| Crystal | Symmetry | Case | expt. | Functional | Result |
|---|---|---|---|---|---|
| Y3Rh4Sn | R-3m | - | - | r²SCAN | energy above the ground-state hull 49 meV/atom; cohesive energy per atom 5.49 eV/atom; D(EF) 0.72 per eV per atom; unrenormalised electronic heat capacity coefficient 13.60 mJ/(mol K²); mass density 8.70 g/cm3; heat of formation with spin-orbit effects included -0.813 eV/atom |
| ZrN | P63/mmc | - | ZrN (B1 (NaCl), Fm-3m): linear thermal expansion coefficient 7.2 10⁻⁶/K; ZrN (Fm-3m): linear thermal expansion coefficient 7.24 10⁻⁶/K (293 to 1373 K, 4.4% porosity), linear thermal expansion coefficient 7.2 10⁻⁶/K (mean); ZrN (rock salt, Fm-3m): heat capacity 39.6 J/(mol K) | r²SCAN | lowest optical phonon frequency at Γ (imaginary shown as negative) 175.5 cm⁻¹; isotropically averaged linear thermal expansion coefficient (TEC) at 300 K 6.067 ×10⁻⁶ K⁻¹; linear thermal expansion coefficient perpendicular to the c axis at 300 K 5.586 ×10⁻⁶ K⁻¹; linear thermal expansion coefficient parallel to the c axis at 300 K 7.031 ×10⁻⁶ K⁻¹; mean Gruneisen parameter ⟨γ⟩ (300 K) 1.758; constant-pressure heat capacity at 300 K 39.38 J/(mol K) |
| hcp gold (Au) | - | - | Au (Fm-3m): linear thermal expansion coefficient 14.2 10⁻⁶/K (annealed), Grüneisen parameter 3.03 (293 K, from expansion), heat capacity 25.5 J/(mol K) (298 K), standard entropy 47.4 J/(mol K) (298.15 K, evaluated compilation) | PET-OMAD-S (machine-learned potential) | lowest optical phonon frequency at Γ (imaginary shown as negative) 41.01 cm⁻¹; isotropically averaged linear thermal expansion coefficient (TEC) at 300 K 16.55 ×10⁻⁶ K⁻¹; mean Gruneisen parameter ⟨γ⟩ (300 K) 3.324; constant-pressure heat capacity at 300 K 25.75 J/(mol K); entropy (298.15 K) 48.70 J/(mol K) |
| tetragonal CFeNi2Zn | P4/mmm | - | - | r²SCAN | energy above the ground-state hull 147 meV/atom; cohesive energy per atom 4.61 eV/atom; D(EF) 0.35 per eV per atom; unrenormalised electronic heat capacity coefficient 4.10 mJ/(mol K²); mass density 7.82 g/cm3 |
| CsCl-type ruthenium monoaluminide (RuAl) | - | - | - | PBEsol | isotropically averaged linear thermal expansion coefficient (TEC) at 300 K 7.903 ×10⁻⁶ K⁻¹; mean Gruneisen parameter ⟨γ⟩ (300 K) 1.835; constant-pressure heat capacity at 300 K 45.88 J/(mol K); entropy (298.15 K) 50.58 J/(mol K) |
| rhombohedral Ba7O21Ta4Ti2 | R-3m | - | - | r²SCAN | vibrational entropy at 50 K 65 J/(mol K); vibrational entropy at 100 K 228 J/(mol K); vibrational entropy at 200 K 541 J/(mol K); vibrational entropy at 298 K 789 J/(mol K); vibrational entropy at 600 K 1312 J/(mol K); vibrational entropy at 1000 K 1727 J/(mol K) |
| tetragonal BeCd4Te5 | I-4 | - | - | r2SCAN+rVV10 | heat capacity at constant volume (50 K) 119 J/(mol K); heat capacity at constant volume (100 K) 186 J/(mol K); heat capacity at constant volume (200 K) 225 J/(mol K); heat capacity at constant volume (298 K) 237 J/(mol K); heat capacity at constant volume (600 K) 246 J/(mol K); heat capacity at constant volume (1000 K) 248 J/(mol K) |
| trigonal S5SeV3 | P3m1 | fixed Mo3S5Se cell | - | PBEsol+DMFT | Sommerfeld constant 36.945 mJ/(mol K²) |